formula & space group & method & result & experiment \\
\hline
BaSr2LaRh & P4/mmm & r²SCAN & saturation magnetisation μ_0M_s 0.010 T; spin polarisation at the Fermi level -16 % & - \\
Eu$_6$NbO$_{12}$ & R$\bar{3}$ & r²SCAN & saturation magnetisation μ_0M_s 1.51 T; spin polarisation at the Fermi level 100 % & - \\
YTiAl$_4$ & F$\bar{4}$3m & r²SCAN & saturation magnetisation μ_0M_s 0.11 T; spin polarisation at the Fermi level -83 % & - \\
La5Cu2Ge & I4/mcm & r²SCAN & saturation magnetisation μ_0M_s 0.038 T; spin polarisation at the Fermi level 1 % & - \\
FeZn$_3$ & Pm$\bar{3}$m & r²SCAN & saturation magnetisation μ_0M_s 0.50 T; spin polarisation at the Fermi level -26 % & - \\
Ni$_8$Pt$_6$Al & P$\bar{1}$ & r²SCAN & saturation magnetisation μ_0M_s 0.47 T; spin polarisation at the Fermi level -61 % & - \\
BaCrCdH$_6$ & P$\bar{6}$m2 & r²SCAN & saturation magnetisation μ_0M_s 0.28 T; spin polarisation at the Fermi level 0.0 % & - \\
Rb$_4$LaU$_3$Te$_8$ & R$\bar{3}$m & r²SCAN+rVV10 & saturation magnetisation μ_0M_s 0.17 T & - \\
AgMnO3 & Cmmm & r²SCAN+U & saturation magnetisation μ_0M_s 0.49 T; spin polarisation at the Fermi level -22 % & - \\
Y$_2$MgRu$_2$ & C2/c & r²SCAN & saturation magnetisation μ_0M_s 0.091 T; spin polarisation at the Fermi level -22 % & - \\
Sc$_6$CSb$_2$ & Fm$\bar{3}$m & r²SCAN & saturation magnetisation μ_0M_s 0.26 T; spin polarisation at the Fermi level -38 % & - \\
Pd12Au3Al & P4/mmm & r²SCAN & saturation magnetisation μ_0M_s 0.022 T; spin polarisation at the Fermi level -8 % & - \\
Mn$_2$Pd$_5$Cu & I4/mmm & r²SCAN & saturation magnetisation μ_0M_s 0.93 T; spin polarisation at the Fermi level -31 % & - \\
HfZr$_2$Ga$_2$ & P4/mbm & r²SCAN & saturation magnetisation μ_0M_s 0.12 T; spin polarisation at the Fermi level -19 % & - \\
RbCeMnO4 & Imma & r²SCAN+U & saturation magnetisation μ_0M_s 0.42 T & - \\
KLi2TiCl6 & P-1 & r²SCAN+U+rVV10 & saturation magnetisation μ_0M_s 0.047 T & - \\
MnFeCl$_4$ & C2/m & r²SCAN+U+rVV10 & saturation magnetisation μ_0M_s 0.088 T & - \\
Ca3CeNp2P6 & C2/m & r²SCAN & saturation magnetisation μ_0M_s 0.24 T & - \\
Ba$_2$NiReO$_6$ & Fm$\bar{3}$m & r²SCAN & saturation magnetisation μ_0M_s 0.27 T & saturation moment per atom = 0.1 μB \\
Rb2NpRu3O12 & P2 & r²SCAN & saturation magnetisation μ_0M_s 0.039 T; spin polarisation at the Fermi level -5 % & - \\
MnScInF$_6$ & P312 & r²SCAN+U & saturation magnetisation μ_0M_s 0.37 T & - \\
ZrRhPt$_6$ & P4/mmm & r²SCAN & saturation magnetisation μ_0M_s 0.18 T; spin polarisation at the Fermi level -35 % & - \\
NiUSe$_3$ & Pnma & r²SCAN & saturation magnetisation μ_0M_s 0.22 T; spin polarisation at the Fermi level 69 % & - \\
Ta$_4$VTe$_4$ & Pbam & r²SCAN+rVV10 & saturation magnetisation μ_0M_s 0.016 T; spin polarisation at the Fermi level 9 % & - \\
CrAu$_8$Zn$_2$ & C2/m & r²SCAN & saturation magnetisation μ_0M_s 0.26 T; spin polarisation at the Fermi level 23 % & - \\
Cs$_2$CuPdCl$_6$ & I4/mmm & r²SCAN+rVV10 & saturation magnetisation μ_0M_s 0.028 T; spin polarisation at the Fermi level -31 % & - \\
Tl$_3$CuZn$_2$F$_9$ & C2/m & r²SCAN & saturation magnetisation μ_0M_s 0.055 T & - \\
Y$_5$Se & Cm & r²SCAN & saturation magnetisation μ_0M_s 0.094 T; spin polarisation at the Fermi level -20 % & - \\
CuFeSe4 & P2/m & r²SCAN & saturation magnetisation μ_0M_s 0.29 T; spin polarisation at the Fermi level 42 % & - \\
HfZrMo & I4mm & r²SCAN & saturation magnetisation μ_0M_s 0.14 T; spin polarisation at the Fermi level 11 % & - \\
CoTa$_3$(PO$_4$)$_6$ & P1 & r²SCAN+U & saturation magnetisation μ_0M_s 0.098 T & - \\
LiCr$_2$F$_6$ & Pc & r²SCAN+U & saturation magnetisation μ_0M_s 0.80 T & - \\